According to r²SCAN, Ba2PdWO6 (Fm-3m) has a calculated density of 7.78 g cm⁻³ and an E_coh of 5.73 eV per atom.
At the GGA-PBEsol level, B1 AgCl shows an average volume per atom of 20.2 A^3/atom. Experiment gives it a volume of 21.33 Å³/atom (diffraction).
According to r²SCAN+rVV10, TlI₃ (Pnma) has a magnetic moment of 0.00 Bohr magnetons per atom.
According to GGA-PBE, Be2MnF6 (C2) has a magnetic moment of 0.00 Bohr magnetons per atom.
According to r²SCAN, Lu₂Hf₅Zr₂C (P3̄m1) has a ΔEf of -0.13 eV per atom.
According to r²SCAN+rVV10, Cs₂Ag₃TlP₂ (R3̄m) has a ΔEf of -0.17 eV per atom.
At the r²SCAN level, CuHg₂GaO₄ (P2/m) shows a ΔEf of -0.75 eV per atom.
At the r²SCAN level, TaH (P6₃mc) shows a ΔEf of -0.05 eV per atom.
At the AM05 level, epsilon-HfH2 (I4/mmm) (remark: doubtful) shows a mean carrier speed at the Fermi energy of 4.999 10⁵ m/s.
At the HSE level, HgZn3Se4 (Pmm2) shows a theoretical min. direct gap of 1.45 eV, a calculated density of 6.01 g cm⁻³ and a signed distance to the hull of all other phases (positive above) of 11 meV/atom.
According to r²SCAN, clinopyroxene MgGeO₃ has a ΔEf of -2.35 eV per atom. As measured, MgGeO3 (phase not stated) has a formation enthalpy of -1208.3 kJ/mol (298 K).
According to rev-vdW-DF2, MgLu (R3̄m) has a DOS within ~0.4 eV of EF of 0.938 states/eV per atom.
At the GGA-PBE level, BaLaIn2 (Pmmn) shows a magnetic moment of 0.00 Bohr magnetons per atom.
At the r²SCAN level, Ba2BiNbO6 (Amm2) shows an average volume per atom of 16.9 A^3/atom.
According to r²SCAN+rVV10, KCuSe (Cmcm) has a theoretical min. direct gap of 2.37 eV.
According to SCAN, SiTiN₂ (R3̄m) has a DOS within ~0.2 eV of EF of 0.152 states/eV per atom and a mean carrier speed at the Fermi energy of 4.069 10⁵ m/s.